Simulation summary

Within PBEsol, B2 Ga1 P3 [P3m1, trigonal] is found to have an elastic stiffness c44 of 78.41 GPa, a Poisson's ratio (Voigt–Reuss–Hill average) of 0.217, a Vickers hardness HV from an empirical formula of 12.97 GPa, a polycrystalline longitudinal sound velocity of 8.120 km s⁻¹, a vt (polycrystal) of 4.879 km s⁻¹ and an elastic-constant Debye temperature TD of 664.5 K.

MnMo2N3 [P63/mmc] was studied in r²SCAN, where its compression modulus equals 275 GPa.

MgCdS2 [P3m1] (+1.5% uniaxial strain along [0001]) was studied in PBE0@PBE, where its calculated lowest direct bandgap equals 3.637 eV.

Within r²SCAN, B1 C1 P1 Si1 [R3m, rhombohedral] is found to have a volume per atom of 11.0 Å^3/atom.

Within r2SCAN, on the structure from HSE06, O4 Se1 Ti1 [P21/c, monoclinic] is found to have an ion-clamped dielectric constant from the r2SCAN meta-GGA of 4.19.

Within r²SCAN, brookite titania [Pbca, orthorhombic] (temperature: 300) is found to have a largest eigenvalue of κ_lat (r2SCAN, phonon BTE, T = 300 K) of 5.89 W m-1 K-1, an average LTC at 300 K excluding isotope scattering, from r2SCAN Boltzmann transport calculations of 5.62 W m-1 K-1, a four-phonon scattering rate of heat-carrying phonons normalized to their total rate at 300 K (Boltzmann equation, r2SCAN functional) of 7 % and a mean free path above which phonons carry half of the heat at 300 K (Boltzmann transport, r²SCAN) of 23.7 nm.

In the lab, TeO2 (P41212) shows a volume of 14.66 Å³/atom (diffraction). Within r²SCAN, tellurium dioxide [P3221, trigonal] is found to have a volume per atom of 15.8 Å^3/atom.

CsCl-type ScAg (+2% axial strain in the [001] direction) was studied in r²SCAN, where its calculated Eg equals 0.00 eV.

NaFeO2 [I-42d] was studied in r2SCAN+U, where its energy relative to competing phases equals 14 meV per atom.

zinc-blende boron nitride (-4.5% biaxial strain parallel to (001), zero out-of-plane strain) was studied in GFN1-xTB (tight binding), where its wavenumber of the lowest-lying optical phonon at the Brillouin zone centre (negative if imaginary) equals 1111 cm⁻¹.

As measured, LiOH (P4/nmm) has a density of 1.4 g/cm³ and a cohesive energy of 266.48 kcal/mol (single crystal, atomization enthalpy at 298.15 K). Within r²SCAN, lithium hydroxide [P212121, orthorhombic] is found to have a D_calc of 1.71 g/cm^3 and a cohesive energy of 3.88 eV per atom.

Measurements on HgO (Pnma) find a density of 11.1 g/cm³ (montroydite, orthorhombic, 277 K) and a cohesive energy of 401.32 kJ/mol (enthalpy of atomisation at 298.15 K). montroydite (mercury(II) oxide) [Pnma, orthorhombic] was studied in r2SCAN+rVV10, where its D_calc equals 11.23 g/cm^3, its energy relative to competing phases equals -417 meV per atom and its cohesive energy equals 2.24 eV per atom.

In experiments on Mg2B2O5 (suanite, P21/c), the refractive index is 1.639 (at 589 nm, biaxial crystal). Within r2SCAN, of the electrons alone, at long wavelengths, triclinic magnesium pyroborate is found to have an optical anisotropy Δn of 0.077 and a refractive index of 1.641.

NaTl4 [Immm] was studied in r²SCAN, where its volume per atom equals 29.4 Å^3/atom.

Ca1 Cd2 P2 [P-3m1, trigonal] was studied in PBEsol, where its electron effective mass m* equals 0.11 m_0.

Within HSEsol, ordered KBr0.5Cl0.5 [R3m, rhombohedral] is found to have an E_form of -1.98 eV per atom.

LuCmO3 [Pnma, orthorhombic] was studied in HSE06, where its calculated minimum direct energy gap equals 5.46 eV.

As measured, BPO4 (I-4) has a volume of 10.38 Å³/atom (diffraction). Within BLYP, cristobalite-like boron phosphate is found to have a volume per atom of 11.0 Å^3/atom.

Within PBE+D3(BJ), an ultrathin sheet of Bi1 S3 Sb1 [R3m, rhombohedral] (1L nanosheet) is found to have a cleavage energy of 0.35 J m-2.

Ce1 O1 P1 Ru1 [P4/nmm, tetragonal] (at 5 GPa) was studied in PBEsol, where its volume change equals -3.587 %.

cesium platinide [P63/mmc, hexagonal] (spin-unpolarized) was studied in PBE, where its D_calc equals 6.33 g/cm^3 and its cohesive energy equals 2.31 eV per atom.

GaAlSb2 [R3m] was studied in PBE, where its cell parameter a equals 4.395 Å, its lattice parameter c equals 21.52 Å, its D_calc equals 4.709 g/cm^3, its nearest-neighbor distance averaged over all atoms equals 2.690 Å and its average bond length from Sb to its 4 closest atoms equals 2.691 Å.

Within r²SCAN, B4 Ti3 Zn1 [Pmmm, orthorhombic] is found to have an E_form of -0.89 eV per atom.

a (010)-oriented Na6 Sn2 Zn1 surface [C2/m, monoclinic] (5.4 Å thick layer) was studied in LDA (remark: doubtful: it includes the strain energy of another functional's geometry), where its surface energy equals 0.35 J m-2.

ordered Ta0.4Nb0.6 [I4/mmm, tetragonal] was studied in r²SCAN, where its D_calc equals 11.80 g/cm^3, its energy relative to competing phases equals 1 meV per atom and its electronic DOS g(EF) equals 1.35 per eV per atom.

Within PBEsol, Au1 Li1 Tl1 Y1 [F-43m, cubic] is found to have a D_calc of 10.45 g/cm^3.

As measured, Li3AlF6 (Pna21) has a formation enthalpy of -3383.6 kJ/mol, or -3.5069 eV/atom (298 K). Within r2SCAN+rVV10, alpha-trilithium hexafluoroaluminate is found to have an E_form of -3.50 eV per atom.

Within r2SCAN+rVV10, Sb4As2Te3 [P-3m1] is found to have a D_calc of 6.41 g/cm^3, an energy relative to competing phases of 29 meV per atom and an electronic DOS g(EF) of 0.05 per eV per atom.

Within r2SCAN+U, scaled to measurement, melilite-type Ca2MgGe2O7 is found to have a Mn²⁺ emission energy (r2SCAN+U) of 2.43 eV.

AlB2-type yttrium diboride [P6/mmm, hexagonal] (+1.5% biaxial strain parallel to (10-10), zero out-of-plane strain) was studied in PBEsol, where its DOS within ~0.2 eV of EF equals 0.337 states/eV per atom, its average Fermi velocity equals 5.988 10⁵ m/s, its ħω_p (directional average) equals 5.220 eV, its directionally averaged resistivity–mean free path product equals 11.36 10⁻¹⁶ Ω m², its E_strain equals 7.307 meV per atom and its average in-plane stress (σxx + σyy)/2 (tensile > 0) equals 6.309 GPa.

Co1 Li3 O4 [P2/c, monoclinic] was studied in r2SCAN+U+rVV10, where its volume per atom equals 8.0 Å^3/atom.

TlBrO3 [R3m] was studied in r2SCAN+rVV10, where its D_calc equals 6.50 g/cm^3, its energy relative to competing phases equals 203 meV per atom and its cohesive energy equals 2.74 eV per atom.